1. Ca2InMoO6 in C2/m: r²SCAN+U energy above the ground-state hull 51 meV atom⁻¹, crystal density 5.12 g/cm^3
2. Fe2PtI8 in C2/m: r²SCAN+U+rVV10 EFG tensor eigenvalue Vzz for Fe 6.78 ×10²¹ V/m², asymmetry parameter η of the Fe EFG tensor 0.67
3. Zr3NbO in Pm-3m: r2SCAN unscreened Drude plasma frequency ħω_p 4.69 eV, energy of the lowest-lying plasmon 8.91 eV, Q_LSP (−ε′/ε″) at 633 nm 0.21, solar-weighted absorptance of an optically thick sample 37 %, T_vis of a 10 nm film 22 %, average imaginary part of the interband relative permittivity (800–2500 nm) 44
4. bixbyite In2O3: vdW-DF3-opt2 bulk modulus K 153 GPa; vs measured: bulk modulus 194 GPa (powder, XRD equation of state)